DFT (PBEsol) predicts that fcc aluminum (-1% [001] uniaxial strain) has a near-Fermi-level density of states (DOS, window half-width ≈ 0.2 eV) of 0.403 states/eV per atom, a ⟨v_F⟩ of 14.26 10⁵ m/s, a free-carrier plasma energy averaged over all directions of 12.39 eV, an ab-plane unscreened plasma frequency of 12.44 eV, a Drude plasma frequency for light polarized along c of 12.29 eV and a product of resistivity and electron mean free path, averaged over directions of 5.085 10⁻¹⁶ Ω m². When unstrained Al (Fm-3m) is measured, the plasma energy is 14.76 eV (Drude fit to measurements, epsilon infinity taken as 1), the plasma energy is 14.8 eV, the plasma energy is 14.98 eV and the product of resistivity and mean free path is 7.6 10⁻¹⁶ Ω m² (single crystal, by Fuchs' model, residual resistivity against thickness).
DFT (r2SCAN) predicts that tetragonal TaMo3 (P4/mmm, tetragonal) (with the lattice vectors of WMo3) (remark: doubtful) has a near-Fermi-level density of states (DOS, window half-width ≈ 0.2 eV) of 0.477 states/eV per atom and a ⟨v_F⟩ of 7.191 10⁵ m/s.
RPBE gives alpha-tungsten carbide a near-Fermi-level density of states (DOS, window half-width ≈ 0.2 eV) of 0.144 states/eV per atom, a free-carrier plasma energy averaged over all directions of 3.055 eV, an ab-plane unscreened plasma frequency of 3.052 eV, a Drude plasma frequency for light polarized along c of 3.061 eV, a product of resistivity and electron mean free path, averaged over directions of 27.90 10⁻¹⁶ Ω m² and a ρ_0λ within the basal plane of 26.81 10⁻¹⁶ Ω m².
DFT (PBEsol) predicts that trigonal AgAl3 (P-3m1, trigonal) has a near-Fermi-level density of states (DOS, window half-width ≈ 0.2 eV) of 0.331 states/eV per atom, a ⟨v_F⟩ of 10.82 10⁵ m/s, a free-carrier plasma energy averaged over all directions of 9.207 eV, an ab-plane unscreened plasma frequency of 8.950 eV, a Drude plasma frequency for light polarized along c of 9.700 eV and a product of resistivity and electron mean free path, averaged over directions of 7.423 10⁻¹⁶ Ω m².